DFT results

## L10 AuCu (P4/mmm), at 9 GPa
EAM (force field) results
remark: doubtful: it relaxed to a cell whose proportions differ from the given one's by over 8%
average volume per atom: 13.6 Å³ per atom
measured: AuCu (P4/mmm) at ambient pressure: volume 14.39 Å³/atom (diffraction)

## AlMo (Cmmm)
r2SCAN results
average volume per atom: 15.1 Å³ per atom

## In3AsSe3 (Pmm2)
r2SCAN results
average volume per atom: 30.1 Å³ per atom

## LuOBr (P2_13)
HSEsol results
average volume per atom: 17.9 Å³ per atom
measured: LuOBr (P4/nmm): volume 19.73 Å³/atom (293 K, diffraction)

## Li3Sb (Fm-3m), +0.8% biaxial strain in the (001) plane
PBEsol+D3(BJ) results
average volume per atom: 16.2 Å³ per atom
measured: unstrained Li3Sb (Fm-3m): volume 17.64 Å³/atom (diffraction)

## fluorite-type LuH2
r2SCAN results
average volume per atom: 10.4 Å³ per atom
measured: volume 10.62 Å³/atom (diffraction)

## cubic BN, -3% (001) biaxial strain
GFN1-xTB (tight binding) results
average volume per atom: 5.6 Å³ per atom
measured: unstrained BN (F-43m): volume 5.91 Å³/atom (diffraction)

## rock-salt SrTe (Fm-3m)
revPBE results
average volume per atom: 39.3 Å³ per atom

## MgCuGe (Pnma)
r2SCAN+rVV10 results
average volume per atom: 15.8 Å³ per atom

## 3C-GaP, -2.4% (001) biaxial strain
PBEsol results
average volume per atom: 19.5 Å³ per atom
measured: unstrained GaP (F-43m): volume 20.24 Å³/atom (diffraction)

## NbSiC2 (P-4m2)
r2SCAN results
average volume per atom: 12.3 Å³ per atom

## BaScGe (P4/nmm)
PBE results
average volume per atom: 30.0 Å³ per atom

## cubic ZnTe, +0.5% (001) biaxial strain
LDA results
average volume per atom: 27.2 Å³ per atom
measured: unstrained ZnTe (F-43m): volume 28.08 Å³/atom (diffraction)

## AgHg(CO3)F (P1)
r2SCAN results
average volume per atom: 13.1 Å³ per atom

## IrSn2 (Fm-3m)
r2SCAN results
average volume per atom: 21.5 Å³ per atom
measured: volume 21.22 Å³/atom (diffraction)

## 8H-SiC (P6_3mc), initial space group P63mc, form 2
GFN1-xTB (tight binding) results
average volume per atom: 11.3 Å³ per atom
measured: volume 10.34 Å³/atom (8-layer polytype, diffraction)